According to r2SCAN+rVV10, Cs2PdBi2 (space group Cmcm) has a number of 6p electrons per bismuth atom in filled states of 3.8 and a centre of gravity of the occupied Bi 6p states with respect to the top of the valence band of -1.48 eV.
At the r²SCAN level, a V_Mo^{0} center in Gd2MoO6 (space group C2/c) (Mo-rich) shows a formation energy of the unrelaxed defect of 17.64 eV and a net moment change of 2 μB.
At the HSE level, Sr3Ge2B6O16 (space group P-1) shows a computed bandgap of 6.6 eV.
According to MACE-MPA-0 (machine-learned potential), ordered In0.5Ga0.5AlO3 (space group R3m) has a B_0 of 183 GPa.
At the r²SCAN level, Sr3(BO3)P (space group P63/mmc) (at 600 K) shows a lattice component of thermal conductivity (κ_l) of 1.6 W/mK, an isotopically pure lattice thermal conductivity of 1.6 W/mK, a lattice thermal conductivity at a grain size of 100 nm of 1.3 W/mK, a thermal diffusivity of the lattice of 0.80 mm²/s, an isochoric heat capacity per unit volume of 1.97 MJ/(m³ K) and a heat-capacity-weighted anharmonic linewidth (% of frequency) of 5.2.
At the r²SCAN level, Hf3AlB4 (space group Pmmm) shows a mean net atomic charge of Hf from Bader analysis of 1.47 e, a mean net atomic charge of Al from Bader analysis of 0.19 e and a mean net atomic charge of B from Bader analysis of -1.15 e.
According to r²SCAN, HfVMo (space group Imma) has a degree of elongation of the equilibrium particle shape of 1, an ECS flatness of 1.01, a surface energy weighted by Wulff facet area fractions of 2.619 J/m2, a 5 nm particle formation energy of 0.202 eV atom⁻¹ and an equilibrium morphology sphericity of 0.97.
At the r2SCAN with HSE06 band edges level, a V_F center in Mg3(BO3)F3 (space group P63/m) (in the growth that favours it most) shows a formation energy in the +1 charge state with the Fermi level at the valence band maximum of -3.18 eV, a formation energy in the 0 charge state with the Fermi level at the valence band maximum of 1.94 eV and a formation energy in the -1 charge state with the Fermi level at the valence band maximum of 8.48 eV.
At the GGA-PBEsol level, V2N (space group Pnnm) shows a ΔE_f of -1.1 eV atom⁻¹. Experiment gives V2N (P-31m) a formation enthalpy of -264.5 kJ/mol (298 K).
At the rev-vdW-DF2 level, LiSi (space group P3m1) shows a ΔE_f of -0.1 eV atom⁻¹. In the lab, LiSi (I41/a) shows a formation enthalpy of -36.61 kJ/mol (powder, 298 K).
According to r2SCAN with HSE06 band edges, a V_As center in LaAs2P3 (space group P21/m) has a trap level E_t − E_v (0/1-) of 0.02 eV and a trap depth E_c − E_t (0/1-) of 0.07 eV.
According to HSE, Mg5SeS4 (space group I4/mmm) has a computed bandgap of 3.5 eV.
According to r2SCAN+rVV10, R-3m Bi(01-12) on Pnma TlF3(010) has a shortest interatomic distance across the interface of 2.56 Å and an interface dipole barrier of -3.24 eV.
According to GW (G₀W₀@HSE06), SrO2 (space group Cmcm) has a computed E_g (direct) of 6.223 eV.
At the HSE06 with spin–orbit coupling level, MgSiAsP (space group I212121) shows a σ_aa/τ at zero doping and T = 900 K of 3.9e-05 ×10¹⁸ per Ω m s, an undoped electrical conductivity over relaxation time along the b axis at 900 K of 3.9e-05 ×10¹⁸ per Ω m s and a c-axis electrical conductivity per relaxation time σ/τ of the undoped material at 900 K of 4e-05 ×10¹⁸ per Ω m s.
At the r²SCAN level, BaTiP2S8 (space group P-3) shows a number of 5p electrons per barium atom in filled states of 6.0, a centre of gravity of the occupied Ba 5p states with respect to the top of the valence band of -12.21 eV, a number of 3d electrons per titanium atom in filled states of 2.6, a centre of gravity of the occupied Ti 3d states with respect to the top of the valence band of -2.77 eV, a number of 3p electrons per phosphorus atom in filled states of 2.8 and a number of 3p electrons per sulfur atom in filled states of 4.6.